Simulation summary

formula  space group  case  theory  atomic volume [Å^3/atom]  measured
GaRu2Sc3  No. 123  +1% biaxial strain in the (001) plane  MACE-MPA-0 (machine-learned potential)  17.5  -
NiCoGa2  P4/mmm  -  PBEsol  11.7  -
C2H6N10S2  P-1  at 1.5 GPa  r²SCAN+D3(BJ)-ATM  9.9  -
SrSe3  No. 41  -  r²SCAN+rVV10  28.3  -
NaCl  P42/mnm  -  PBEsol  30.7  NaCl (Fm-3m): volume = 22.42 Å³/atom (295 K, diffraction)
Na2SrBe2F8  R-3m  -  r²SCAN  11.4  -
SnMnK2Br6  No. 148  -  r²SCAN+U+rVV10  32.4  -
Cs2Sn2Br5I  Amm2  -  r²SCAN  41.2  -